Calculated properties

Within r2SCAN, MoGeSi (space group P4/nmm) is found to have a modulus of rigidity (G) of 141 GPa, a Young modulus of 337 GPa, a Poisson's ratio of 0.20, a volumetric mass density of 7.26 g/cm^3, a bulk modulus of 185 GPa and a universal elastic anisotropy (AU) of 0.12.
Within r2SCAN+U+rVV10, C₄H₁₄Br₂N₂NiO₆ (space group P2₁/c) is found to have a net magnetic moment μ of 0.1 μB per atom.
the barium strontium calcium sulfide BaSr₂CaS₄ (space group Cmmm) was studied in PBEsol+D3, where its hole effective mass mh* harmonically averaged over directions equals 0.481 m₀.
Within r2SCAN+rVV10, Ni₂In₃(01-11) (P-3m1)/GaGeTe(0001) (R-3m) (remark: this method failed a lab check: work of separation) is found to have an ideal work of separation of 0.44 J m-2.
Within r2SCAN, the cesium manganese hydride Cs₃MnH₅ (space group I4/mcm) is found to have a max. atomic-sphere spin moment ms of 3.44 μB.
V₂WCr₂ intermetallic (space group R-3m) was studied in MACE-MPA-0 (machine-learned potential), where its E_form equals 0.0 eV/atom.
C₂₄H₂₀N₂O₆ (space group P-1) was studied in HSE06, where its calculated minimum direct energy gap equals 3.34 eV and its calculated band gap with SOC equals 3.34 eV.
TiO2-II (space group Pbcn) was studied in rev-vdW-DF2+U, where its calculated energy gap equals 3.0 eV. As measured, TiO2 (Pbcn) has a band gap of 3.18 eV (powder, nanostructure, valence-loss EELS and UV-VIS diffuse reflectance).
Within r2SCAN, CaBe2Ge2-type SmNi₂As₂ is found to have a color coordinate L* of 76, a CIELAB a* of -2, a b* (CIELAB color) of 1 and a chroma C* of 2.
CaTiGe₂O₇ (space group C2) was studied in rigid-ion Morse (force field), where its atomic volume equals 13 Å³ per atom.
Within HSE06, the barium platinum oxide BaPtO₃ (space group P6₃cm) is found to have a calculated minimum direct energy gap of 3.85 eV, a volumetric mass density of 8.15 g/cm^3 and a formation energy ΔEcp relative to the most competing phases of -66 meV per atom.
C6H6IP (space group P21/m) was studied in HSE06+D3, where its calculated energy gap equals 3.6 eV.
Within r2SCAN with HSE06 band edges, Li on Sr's site in SrMg2N2 (space group P-3m1) (remark: further charges may be stable) is found to have a number of singly occupied orbitals in the 0 charge state of 1 and a number of singly occupied orbitals in the -1 charge state of 0.00.
C₁₈H₁₁IN₂O (space group P-1) was studied in r2SCAN+rVV10, where its E(VB) − E(VB−1) equals 0.04 eV.
CaC2-type BaC₂ was studied in diffusion Monte Carlo on cohesion (with LDA's fixed nodes, against r2SCAN), where its diffusion Monte Carlo correction to the cohesive energy equals -0.05 eV/atom.
Nb₄CuAl intermetallic (space group I422) was studied in SCAN, where its DOS near EF (about ±0.4 eV) equals 0.864 states/eV per atom.
Within r2SCAN with HSE06 band edges, Mn on Ga's site in SrGa2O4 (space group P21/c) (site 4e at 0.22 0.56 0.37) (remark: further charges may be stable) is found to have a ZPL position for hole capture by a center of charge 0 of 2.55 eV, a lattice reorganization energy λ (h⁺ capture, initial q = 0) of 1.24 eV, an average vibrational quantum for hole capture by a center of charge 0 of 68 meV, a S (Huang–Rhys, lower bound) for h⁺ capture at q = 0 of 18.4, a classical hole capture barrier from the configuration coordinate diagram (initial charge 0) of 0.35 eV and a luminescence peak if a centre of charge 0 captures a hole radiatively of 1.31 eV.
Within r2SCAN+rVV10, La3Ge3Cl2 (space group C2/m) is found to have an atomic volume of 26 Å³ per atom. Measurements on it find a volume of 25.76 Å³/atom (diffraction).
the silver gold sulfide Ag₃AuS₂ (space group R32) was studied in PET-OMAD-S+D3(BJ) (machine-learned potential) (remark: without LO-TO splitting), where its ω_max(Γ) equals 346 cm-1.
Within r2SCAN+rVV10 shifted to the HSE06 gap, the terbium indium tin chloride TbInSnCl₆ (space group P312) is found to have a refractive index at 589 nm (E ⊥ c) of 2.04 and a real part of the refractive index for E ∥ c at 589 nm of 1.99.
Within r2SCAN, a (1 0 0)-oriented surface of ytterbium manganese sulfide Yb₂MnS₄ (space group Fd-3m) (terminated by half a layer of Mn, with Yb₂S₄ beneath) is found to have an electron work function of 5.4 eV.
Sc₆Cu₅Ag intermetallic (space group Cmmm) was studied in r2SCAN, where its bulk elastic modulus equals 95 GPa.
Holes in Na2HPO4·H2O (space group P-1) was studied in HSE06+SOC (remark: The holes are so heavy that they may hop rather than move in bands, which the calculation assumes), where its maximum S²σ/τ at room temperature equals 3.4 ×10¹⁰ W/(m K² s), its maximum S²σ/τ at 600 K equals 2.6 ×10¹⁰ W/(m K² s) and its maximum S²σ/τ at 900 K equals 2.3 ×10¹⁰ W/(m K² s).
Within r2SCAN, neutral v_As in rhodium arsenide RhAs₂ (space group P2₁/c) (site 4e at 0.34 0.63 0.13, As-rich) is found to have an unrelaxed formation energy E_f of 3.35 eV.
YMg₆Zn₂ intermetallic (space group P4/mmm) was studied in r2SCAN, where its absorption cross section per particle volume (C_abs/V) for a small sphere immersed in water, 400 to 700 nm equals 9.2 μm²/μm³ and its absorption cross section per particle volume (C_abs/V) for a small sphere immersed in water, 700 to 1350 nm equals 3.3 μm²/μm³.
the gallium vanadium oxide GaVO₄ (space group I-4) was studied in PBEsol (remark: doubtful), where its hole effective mass mh* harmonically averaged over directions equals 4.459 m₀ and its νH equals 0.135.
Within r2SCAN+rVV10, a (0001)-oriented surface of strontium magnesium copper antimonide Sr₃Mg₂Cu₂Sb₄ (space group P-3m1) (Mg-terminated, with Sb beneath) is found to have a Mg surface-atom displacement along the outward normal, referenced to the slab center of -0.20 angstrom.
Within PBEsol, Fe₇Ni₂ intermetallic (space group P-3m1) is found to have a DOS near EF (about ±0.2 eV) of 1.155 states/eV per atom, a spin polarization near the Fermi level of -65.54 %, a maximum local spin moment of 2.611 μB, a MAE per atom (> 0 for easy axis) of -0.016 meV per atom, a magnetocrystalline anisotropy energy density (positive for an easy axis) of -0.236 MJ/m³ and an orbital magnetic moment μL of the most magnetic species of 0.046 μB.
Cs₃TeO₄F (space group P-43m) was studied in r2SCAN+rVV10, where its stiffness coefficient c11 equals 36.8 GPa, its stiffness coefficient c12 equals 22.0 GPa and its stiffness coefficient c44 equals 12.3 GPa.
Within PBEsol, CuGa₃P₂S₂ (space group P-4m2) is found to have a Debye temperature from elastic wave velocities of 395.3 K.
Within PET-OMat-S (machine-learned potential), TaAgCo₄ intermetallic (space group F-43m) is found to have a vL (polycrystal) of 4.919 km s⁻¹, a transverse wave speed cT in a polycrystalline solid of 2.536 km s⁻¹ and a Debye temperature from elastic wave velocities of 362.4 K.
Within PBEsol, a film with its surfaces parallel to the (11-20) planes of ScAuIn intermetallic (about 9 Å thick, with Al for the outermost In) is found to have an average nearest-neighbor distance of 2.716 angstrom, a geometric thickness (center to center of the outermost atoms) of 7.253 angstrom and a distance from a substituted site to the nearest host atom in the film of 2.607 angstrom.